Computed values

PtTl2 in I4/mcm, compare: mixture
functional: RPBE
RPBE equilibrium volume: 24.46 A^3/atom
RPBE enthalpy of formation ΔHf at 0 K: -0.035 eV atom⁻¹
observed: volume = 21.58 Å³/atom (diffraction)